* NiTa3S6 (space group P6322), Ta 4f core level, reference: tantalum, in space group 229: r2SCAN Fermi-level-referenced binding energy (BE) 22.97 eV, core-level ΔE_b 1.37 eV, initial-state term of the binding energy shift ΔE_B 1.30 eV, screening contribution to ΔE_B 0.07 eV
* CuSe (space group F-43m): r2SCAN bare intraband plasma frequency ħω_p 5.78 eV, lowest plasmon excitation energy 2.46 eV, transparency bandwidth above the plasmon resonance 0.04 eV, Q_LSP (−ε′/ε″) at 633 nm 4.3, α_s (opaque sample) 26 %, visible transmittance T_vis at a film thickness of 10 nm 87 %
* CaCr₂O₄ (space group #63): r2SCAN+U mean atoms-in-molecules (AIM) basin volume for Ca 10.5 Å³, mean atoms-in-molecules (AIM) basin volume for Cr 7.8 Å³, mean atoms-in-molecules (AIM) basin volume for O 11.5 Å³
* C₆H₅CuOS (space group #19): r2SCAN+rVV10 formation energy relative to the convex hull 207 meV/atom, E_coh per atom 4.99 eV/atom, ρ 2.21 g cm⁻³
* AuInS (space group #14), indium vacancy: r2SCAN with HSE06 band edges (0/+) charge transition level above the VBM 0.30 eV, (0/+) charge transition level below the CBM 1.08 eV
* Sr₅Pd₂Au (space group #140): r2SCAN N(E_F) 0.68 per eV per atom
* Y₂Pt₂Al₃ (space group #12): r2SCAN formation energy per atom -1.08 eV/atom
* ordered Mg₀.₂Hg₀.₈Te (space group #119), ion: Cu, by: interstitial, directions: 1: r2SCAN+rVV10 (on a learned potential's structures, which DFT didn't relax again where its forces were small, with any size correction from that potential's own relaxations) diffusion barrier of interstitial copper along the most favourable path 0.3 eV
* KErS₂ (space group #194): HSE06 cell volume per atom 25.6 Å3/atom; vs experiment: KErS2 (R-3m): volume = 25.17 Å³/atom (296 K, diffraction)
* Na3CeV2Se6 (space group C2/m): r2SCAN cell volume per atom 22.9 Å3/atom
* CuIr2O6 (space group P321): r2SCAN ρ 9.95 g cm⁻³, energy above the convex hull of competing phases 66 meV/atom, E_coh per atom 4.68 eV/atom, DOS(E_F) 0.59 per eV per atom
* CaY₃Ru (space group #12): r2SCAN net magnetization 0.16 μB/atom
* LiSr₂InGe₂ (space group #62): r2SCAN Im ε_inter at ħω = 3 eV 17, Im ε_inter at ħω = 5 eV 4.6
* In₅Au₂SnSb (space group #44): LDA (remark: doubtful: it includes the strain energy of another functional's geometry) formation energy per atom -0.07 eV/atom
* GaAs, defect pair of substitutional oxygen on the arsenic site and substitutional nitrogen on the arsenic site: HSE06 (remark: the host may rearrange around N_As–O_As(-1)) metastable (−/0) charge transition level above the VBM 0.86 eV, metastable (−/0) charge transition level below the CBM 0.49 eV
* La₂RhGe (space group #38): r2SCAN incompressibility 66 GPa